1. tetragonal TaVO4 (I41md): r²SCAN+U root-mean-square displacement of Ta along one axis at 0 K 0.028 Å, root-mean-square displacement of V along one axis at 0 K 0.037 Å, root-mean-square displacement of O along one axis at 0 K 0.054 Å
2. tetragonal YCuSn (P4/nmm): r²SCAN-L density of states within about 0.2 eV of the Fermi energy 0.299 states/eV per atom
3. 1L-ZrSe2/1L-Mo0.75W0.25S2: r²SCAN+rVV10 with HSE06 band edges (remark: this method failed a lab check: barrier for holes) barrier height for holes going from Mo0.75W0.25S2 to ZrSe2 -0.172 eV
4. orthorhombic CuFeO3 (Cmmm): r²SCAN+U shear modulus of elasticity 66 GPa, modulus of elasticity 176 GPa
5. orthorhombic Y2C (Cmcm): r2SCAN meta-GGA intensity reflection coefficient at 450 nm 33 %, intensity reflection coefficient at 550 nm 36 %, intensity reflection coefficient at 633 nm 39 %, intensity reflection coefficient at 650 nm 39 %
6. hexagonal TbRhIn (P-62m): r2SCAN meta-GGA Tb 5d electron count per atom (filled states) 2.0, band center ε_5d − E_F of occupied Tb states -2.35 eV, Rh 4d electron count per atom (filled states) 8.5, band center ε_4d − E_F of occupied Rh states -2.23 eV, In 5s electron count per atom (filled states) 1.1, band center ε_5s − E_F of occupied In states -5.98 eV
7. orthorhombic Ta3RuPt2 (Pmma): r2SCAN meta-GGA DOS at the Fermi level 0.85 per eV per atom
8. La2Cu2O2SeS (P4mm): r2SCAN meta-GGA (remark: signs depend on the cell's orientation) second harmonic generation (SHG) coefficient d31 -1.15 pm/V, second harmonic generation (SHG) coefficient d33 -0.80 pm/V
9. orthorhombic ScCrO2Cl2 (Pmm2): HSE06 hybrid DFT largest unsigned sphere-projected magnetic moment among chromium sites 2.51 μB
10. cubic Co3O4: r²SCAN+D4 incompressibility 233 GPa [experimental value: bulk modulus = 190.5 GPa (polycrystal, 295 K, resonant ultrasound spectroscopy)]
11. Sc2Se3 (Fddd): r2SCAN meta-GGA VB1–VB2 splitting 0.00 eV
12. FeAl (Pm-3m), Au substituting for Fe, 1 in 16: DFT (PBEsol) substitution energy -0.1 eV
13. triclinic C13H20ClN3O2 (P-1): HSE06 hybrid DFT calculated E_gap 4.0 eV
14. monoclinic Pt4Au2Si7 (C2/m): r2SCAN meta-GGA Pt 5d electron count per atom (filled states) 8.9, band center ε_5d − E_F of occupied Pt states -5.27 eV, Au 5d electron count per atom (filled states) 9.6, band center ε_5d − E_F of occupied Au states -5.08 eV, Si 3p electron count per atom (filled states) 2.7, band center ε_3p − E_F of occupied Si states -4.79 eV
15. monoclinic K2AcBiS4 (P2/m): r²SCAN+rVV10 Ac 5f electron count per atom (filled states) 0.5, mean energy of the filled actinium 5f states measured from the valence band edge -2.34 eV, S 3p electron count per atom (filled states) 4.9, mean energy of the filled sulfur 3p states measured from the valence band edge -1.26 eV
16. tetragonal LaPd2Zn2 (I4/mmm): r2SCAN meta-GGA imaginary part of the interband dielectric function at 0.5 eV 61, imaginary part of the interband dielectric function at 0.75 eV 53, imaginary part of the interband dielectric function at 1 eV 34, imaginary part of the interband dielectric function at 1.25 eV 23, imaginary part of the interband dielectric function at 1.5 eV 16, imaginary part of the interband dielectric function at 2 eV 9.7
17. BaMg2Sn2O7 (I4/mmm): r2SCAN meta-GGA highest polar LO phonon frequency 776 cm⁻¹
18. tetragonal ordered Co3Ge0.5Si0.5 (P4/mmm): r2SCAN meta-GGA unscreened plasma frequency 5.92 eV, rms band velocity at the Fermi level 5.70 ×10⁵ m/s, λ × ρ_0 10.8 ×10⁻¹⁶ Ω m², min. plasma freq. 5.74 eV, maximum plasma energy ħω_p 6.00 eV, product of bulk resistivity and mean free path (ρ_0λ) along the optimal axis 10.3 ×10⁻¹⁶ Ω m²
19. RhCu2Al4 (Cmmm): SOGGA density of states within about 0.4 eV of the Fermi energy 0.233 states/eV per atom
20. tetragonal La3CBi (P4/mbm), no spin: r²SCAN+rVV10 mass density 7.53 g cm⁻³, E_coh per atom 5.24 eV atom⁻¹, density of states at the Fermi level 0.718 per eV per atom
21. orthorhombic W2IrRh (Pmm2): DFT (PBEsol) density of states within about 0.2 eV of the Fermi energy 0.664 states/eV per atom, average band velocity magnitude at E_F 5.445 10⁵ m/s, shear modulus (VRH average) 183.6 GPa, Young's modulus E in the Hill approximation 467.2 GPa, intraband plasma frequency ω_p (isotropic average) 6.535 eV, direction-averaged resistivity scaling figure of merit (ρ_0λ) 7.364 10⁻¹⁶ Ω m²
22. hexagonal La2Pd7Al12 (P-6): r2SCAN meta-GGA imaginary part of the interband dielectric function at 0.5 eV 71, imaginary part of the interband dielectric function at 0.75 eV 49, imaginary part of the interband dielectric function at 1 eV 40, imaginary part of the interband dielectric function at 1.25 eV 26, imaginary part of the interband dielectric function at 1.5 eV 22, imaginary part of the interband dielectric function at 2 eV 19
23. GaTaOBr4 (C2): r²SCAN+rVV10 avg. Bader charge (Ga) 0.71 e, avg. Bader charge (Ta) 2.59 e, avg. Bader charge (O) -1.18 e, avg. Bader charge (Br) -0.53 e
24. rhombohedral Ba3SiGe2O9 (R-3m): r2SCAN meta-GGA elastic stiffness c33 353.1 GPa, elastic stiffness c44 61.51 GPa, mixing energy relative to BaSiO3 and BaGeO3 in the R-3m structure -23.32 meV/atom, Poisson's ratio (Voigt–Reuss–Hill average) 0.250, v_L (polycrystal) 6.181 km/s, polycrystalline shear wave velocity 3.567 km/s